Simulation summary

| compound | space group | case | method | remark | highest phonon wavenumber at q = 0 (without LO–TO splitting) [1/cm] | measured |
|---|---|---|---|---|---|---|
| orthorhombic FePt3Ni4 | Immm | - | EAM (force field) | without LO-TO splitting | 264 | - |
| rhombohedral TlHoSe2 | R-3m | - | r2SCAN+rVV10 | without LO-TO splitting | 168 | - |
| tetragonal In2GeS | I-42d | - | r2SCAN+rVV10 | without LO-TO splitting | 251 | - |
| triclinic Nb(AsF6)F4 | P-1 | - | r2SCAN+rVV10 | without LO-TO splitting | 789 | - |
| PbBiFeTiO6 | Imm2 | - | r2SCAN+U | has imaginary modes; without LO-TO splitting | 791 | PbBiFeTiO6 (alloy, P4mm): highest zone-centre phonon = 690.1 cm⁻¹ (fit of the A1(3TO) peak) |
| Ga2Al2As3Bi | R3m | - | GGA-PBEsol | without LO-TO splitting | 347 | - |
| tetragonal PbVNO2 | P4/mmm | - | GGA-PBEsol | without LO-TO splitting | 534 | - |
| PdIn | P63/mmc | - | GGA-PBEsol | without LO-TO splitting | 193 | - |
| monoclinic ZnAsF5 | C2/c | - | r²SCAN | without LO-TO splitting | 619 | - |
| tetragonal YCo2NiB | P4/mmm | - | HISS | doubtful: a missing or small moment may come from starting with too little spin, or none; without LO-TO splitting | 621 | - |
| monoclinic Sn(NH2)2F2 | C2/m | - | r2SCAN+rVV10 | without LO-TO splitting | 3488 | - |
| orthorhombic ordered In0.5Ga0.5As0.5Sb0.5 | Pmm2 | -4.5% uniaxial strain along [100] | SG4 | without LO-TO splitting | 240 | - |